Computed values

PBEsol, harmonic run on HfGeTe (space group P4/nmm), element: Te finished: 1D u_rms (Te, 298 K, PBEsol) = 0.068 angstrom
r2SCAN run on AcBO3 (space group Pnma) finished: formation energy from the elements = -3.37 eV per atom
PBE run on KTlLu2O4 (space group R-3m) finished: cell volume per atom = 16.1 Å³ per atom
r2SCAN+rVV10 run on KVMoO6 (space group P1) finished: formation energy from the elements = -2.33 eV per atom
r2SCAN run on SrRu4O8 (space group I4/m) finished: formation energy from the elements = -1.44 eV per atom
PBEsol run on KNa3Mg4Sb4 (space group I4mm) finished: density ρ = 3.396 g/cm³, ⟨d_NN⟩ = 3.024 angstrom, lattice parameter a = 6.586 angstrom, length of lattice vector c = 15.61 angstrom, mean nearest-neighbour (NN) distance of sodium for a coordination number of 13 = 3.658 angstrom, mean nearest-neighbour (NN) distance of potassium for a coordination number of 13 = 3.668 angstrom
G0W0@r2SCAN run on RaIF (space group P4/nmm) finished: minimum direct gap from r²SCAN-based G₀W₀ = 6.48 eV, r2SCAN-based G0W0 direct–fundamental gap difference = 0.00 eV
PBE run on sphalerite ZnSe, biaxially strained by +2% in the (111) plane, cell otherwise fixed finished: softest optical mode frequency at q = 0 (negative if unstable) = 179.3 cm⁻¹
r2SCAN with independent particles and G0W0's gap, at long wavelengths run on SrAl2Se4 (space group Cccm) finished: long-wavelength birefringence in the independent-particle approximation = 0.089, static refractive index in the independent-particle approximation = 2.17
r2SCAN+rVV10 run on K2Fe3CuAs4 (space group Ibam) finished: density ρ = 4.83 g/cm³, signed distance to the hull of all other phases (positive above) = -19 meV per atom, atomization energy per atom = 3.65 eV per atom, D(E_F) = 0.21 per eV per atom
RPBE run on B2 ZnAu (space group Pm-3m) finished: cell volume per atom = 16.7 Å³ per atom [lab value: volume = 16.23 Å³/atom (diffraction)]
PBE run on cassiterite (SnO2) (remark: doubtful: the gap is so narrow that the bands may be crossed or inverted) finished: theoretical energy band gap = 0.06 eV [lab value: band gap = 3.6 eV (300 K, optical)]